First-principles data

## NaMnAsO4 in Pnma
r2SCAN+U results
hole effective mass along [010]: 3.1 m₀
a-axis hole mass m_h,a: 19 m₀
effective mass of holes in the c direction: 21 m₀

## orthorhombic zirconium trisulphide in Cmcm, #63
r2SCAN+rVV10 results
remark: without LO-TO splitting
highest-frequency Γ mode without LO–TO splitting: 536 cm-1
experimental value: ZrS3 (monoclinic ZrS3 type, P21/m): highest zone-centre phonon 527 cm⁻¹ (Raman spectroscopy)

## tetragonal Cu5Au2Ga in I4/mmm, #139
DFT-r2SCAN results
resistivity–mean free path product along the worst axis: 9.37 ×10⁻¹⁶ Ω m²

## cubic Zr2RuRh in Fm-3m, #225
PET-OMAD-S (machine-learned potential) results
volume: 17 Å3/atom

## triclinic (H3O)ReO4 in P-1, #2
r2SCAN+rVV10 results
m_e*: 4.50 m₀

## Mg14ZnMnO16 in Pmmm
r2SCAN+U results
single-crystal elastic constant C11: 299 GPa
single-crystal elastic constant C12: 102 GPa
single-crystal elastic constant C13: 102 GPa
single-crystal elastic constant C22: 300 GPa
single-crystal elastic constant C23: 102 GPa
single-crystal elastic constant C33: 297 GPa

## rhombohedral Na4CrIr3S8 in R-3m, #166
DFT-r2SCAN results
absolute local spin moment on Cr including SOC: 2.80 μ_B

## CaAlF5 in P21/c, (011) surface, ending in F over 2 F and Al
DFT-r2SCAN results
surface formation energy: 0.7 J/m²

## orthorhombic MgZn5SiO8 in Immm, #71
DFT-r2SCAN results
optical absorption threshold at 10 per micron: 4.472 eV
optical reflectivity at a wavelength of 589 nm: 10.57 %
refractive index at a wavelength of 589 nm: 1.964
absorption index k at 589 nm: 0.000
refractive index at a wavelength of 193 nm: 2.203
absorption index k at 193 nm: 0.660

## tetragonal MgIn2GeN4 in I-42m, #121
DFT-r2SCAN results
C13: 126.8 GPa
C33: 187.0 GPa
C44: 107.1 GPa
Hill-averaged Poisson ratio: 0.297
longitudinal sound speed in the polycrystalline material: 6.448 km/s
polycrystalline transverse sound velocity: 3.463 km/s

## orthorhombic Ca2CuF6 in Cmce, #64, temperature: 300 K
DFT-r2SCAN results
frequency below which phonons contribute 50% of κ_L in 100 nm grains: 78 cm-1
frequency below which phonons contribute 90% of κ_L in 100 nm grains: 250 cm-1

## tetragonal Cs3PdF6 in P4/mnc, #128
DFT-r2SCAN results
net magnetization: 0.0 μ_B/atom

## anosovite-type tritantalum pentanitride, Mo-for-Ta substitution, 8f site at (0, 0.13, 0.56), in equilibrium with the host's decomposition products
r2SCAN with HSE06 band edges results
formation energy with the Fermi level at midgap: 0.71 eV

## tetragonal AgMgAsO4 in I-4, #82, Er-for-Ag substitution, equilibrated with the crystal's decomposition phases
r2SCAN with HSE06 band edges results
formation energy at the VBM for charge state +2: -0.20 eV
formation energy at the VBM for charge state 0: 4.52 eV

## tetragonal ScCo2Zn4 in I4/mmm, #139
DFT-r2SCAN results
scandium 3d density of states at the Fermi energy per eV per scandium atom: 0.60
cobalt 3d density of states at the Fermi energy per eV per cobalt atom: 0.69
zinc 3d density of states at the Fermi energy per eV per zinc atom: 0.012

## hexagonal Yb2Ni12P7 in P-6, #174
r2SCAN+D4 results
longitudinal elastic wave velocity: 5.78 km/s
shear wave velocity: 2.93 km/s
Debye temperature (Θ_D): 427 K

## SrIrPdGa2 in P4/nmm
DFT-r2SCAN results
strontium 4d density of states at the Fermi energy per eV per strontium atom: 0.33
iridium 5d density of states at the Fermi energy per eV per iridium atom: 0.49
palladium 4d density of states at the Fermi energy per eV per palladium atom: 0.30
gallium 4s density of states at the Fermi energy per eV per gallium atom: 0.063
gallium 4p density of states at the Fermi energy per eV per gallium atom: 0.48

## tetragonal LaTh3Fe8Ge8 in P4/mmm, #123
DFT-r2SCAN results
volume: 18 Å3/atom

## tetragonal ordered In0.5Al0.5N in I-42d, #122, antisite N on the In sublattice
DD-RSH-CAM results
(2+/+) CTL above the VBM: 0.61 eV
(2+/+) CTL below the CBM: 2.29 eV
(+/0) CTL above the VBM: 1.75 eV
(+/0) CTL below the CBM: 1.16 eV
(0/−) CTL above the VBM: 2.49 eV
(0/−) CTL below the CBM: 0.42 eV

## wolframite-type gallium orthotantalate, N-for-O substitution, Wyckoff site 4g, x = 0.27, y = 0.39, z = 0.42, growth conditions minimizing the defect's E_form
r2SCAN with HSE06 band edges results
formation energy at the VBM for charge state +3: -2.04 eV
formation energy at the VBM for charge state +2: -0.85 eV
formation energy at the VBM for charge state 0: 2.46 eV
formation energy at the VBM for charge state -1: 4.76 eV

## C15H10Cl2N4O2 in P-1
r2SCAN+rVV10 results
average C Bader charge: 0.48 e
average H Bader charge: 0.08 e
average O Bader charge: -1.20 e
average N Bader charge: -1.28 e
average Cl Bader charge: -0.23 e

## rhombohedral ordered InP0.5As0.5 in R3m, #160, biaxially strained by +3% in the (0001) plane, cell otherwise fixed
DFT-HSE06 results
calculated lowest direct band-gap energy E_dir: 0.405 eV

## InGa2As3 in Pmm2, Be substituting for Ga (site 1 of 3), 1 in 8
DFT-HSE06 results
calculated maximum gap around the Fermi energy: 0.995 eV
calculated ε(lowest unoccupied) − ε(highest occupied): 0.000 eV

## orthorhombic Ag2ZnGa in Imm2, #44
DFT-r2SCAN results
number of 4d electrons per silver atom in filled states: 9.8
occupied Ag 4d band centre relative to E_F: -5.36 eV
number of 3d electrons per zinc atom in filled states: 10
occupied Zn 3d band centre relative to E_F: -7.79 eV
number of 4s electrons per gallium atom in filled states: 1.4
occupied Ga 4s band centre relative to E_F: -6.46 eV

## C2H7Cl2MnNO2 in C2/c
r2SCAN+U+rVV10 results
energy above the hull (EAH): 44 meV atom⁻¹
mass per unit volume: 2.02 g/cm3

## tetragonal Sc2MgGeC in P4/mmm, #123
DFT-r2SCAN results
unscreened Drude plasma energy: 1.93 eV
minimum Drude plasma frequency over polarization directions: 1.80 eV
energy of the lowest plasmon mode: 8.24 eV
solar absorptance at zero transmittance: 53 %
fraction of daylight transmitted by a 10-nm-thick film: 22 %
width of the hyperbolic frequency range: 0.00 eV

## monoclinic AgV3O8 in P2_1/m, #11
DD-r2SCANH with spin-orbit coupling results
calculated band-gap energy: 2.0 eV

## cubic YMgIrPd in F-43m, #216
DFT-r2SCAN results
Drude plasma frequency: 3.50 eV
root-mean-square Fermi velocity: 5.91 ×10⁵ m/s
interconnect figure of merit ρλ: 25.8 ×10⁻¹⁶ Ω m²

## tetragonal Cu2InBS4 in I-4, #82, temperature: 600 K
DFT-r2SCAN results
phonon frequency below which 50% of the heat is carried: 48 cm-1
phonon frequency below which 90% of the heat is carried: 69 cm-1

## ilmenite AgSbO3 in R-3
HSE06+D3 results
net magnetization: 0.0 μ_B/atom

## monoclinic Pd6Ag3Te in C2/m, #12
DFT-r2SCAN results
net magnetization: 0.0 μ_B/atom

## monoclinic Cu2HgSiTeS3 in Cm, #8
DFT-HSE06 results
calculated smallest direct band-gap energy E_g,dir: 1.25 eV